Simulation summary

FrZnGaF<sub>6</sub> [Imma, No. 74] was studied in HSE06 hybrid DFT, where its calculated E<sub>g</sub> (direct) equals 6.36 eV, its calculated E<sub>g</sub> (with SOC) equals 6.36 eV and its calculated smallest same-k valence-to-conduction gap with SOC equals 6.36 eV.
BaSnS3 [Pnma] was studied in HSE06 hybrid DFT, where its calculated E<sub>g</sub> (direct) equals 1.93 eV and its calculated E<sub>g</sub> (with SOC) equals 1.68 eV.
RbMg<sub>4</sub>BiSb<sub>2</sub> [P4/mmm, No. 123] was studied in r2SCAN+rVV10, where its calculated E<sub>g</sub> (direct) equals 1.38 eV and its calculated E<sub>g</sub> (with SOC) equals 0.65 eV.
PbFCl-type PrOCl [P4/nmm] was studied in HSE06 hybrid DFT (remark: 4f levels left out), where its calculated E<sub>g</sub> (direct) equals 5.92 eV.
Rb2SnTe3O12 [R-3m] was studied in HSE06 hybrid DFT, where its calculated E<sub>g</sub> (direct) equals 3.01 eV, its calculated E<sub>g</sub> (with SOC) equals 2.80 eV and its calculated smallest same-k valence-to-conduction gap with SOC equals 3.02 eV.
CoHF<sub>3</sub> [P2<sub>1</sub>/c, No. 14] was studied in HSE06 hybrid DFT, where its calculated E<sub>g</sub> (direct) equals 5.05 eV.
VTe<sub>4</sub> [P4/mcc, No. 124] was studied in HSE06 hybrid DFT, where its calculated E<sub>g</sub> (direct) equals 0.64 eV.
Within HSE06 hybrid DFT, Mo<sub>5</sub>O<sub>12</sub>F<sub>3</sub> [P1, No. 1] is found to have a calculated E<sub>g</sub> (direct) of 0.29 eV.
BaSbS<sub>2</sub>F [P4/nmm, No. 129] was studied in HSE06 hybrid DFT, where its calculated E<sub>g</sub> (direct) equals 0.70 eV, its calculated E<sub>g</sub> (with SOC) equals 0.60 eV and its calculated smallest same-k valence-to-conduction gap with SOC equals 0.60 eV.
Within HSE06 hybrid DFT, CsIO<sub>3</sub> [R3m, No. 160] is found to have a calculated E<sub>g</sub> (direct) of 4.30 eV, a calculated E<sub>g</sub> (with SOC) of 4.10 eV and a calculated smallest same-k valence-to-conduction gap with SOC of 4.10 eV. Experimentally, it has a band gap of 4.2 eV (powder).
C<sub>11</sub>H<sub>10</sub>O<sub>2</sub> [P2<sub>1</sub>, No. 4] was studied in r2SCAN+rVV10, where its calculated E<sub>g</sub> (direct) equals 2.84 eV.
Na3Sm2DySe6 [C2/m] was studied in HSE06 hybrid DFT (remark: 4f levels left out), where its calculated E<sub>g</sub> (direct) equals 3.02 eV.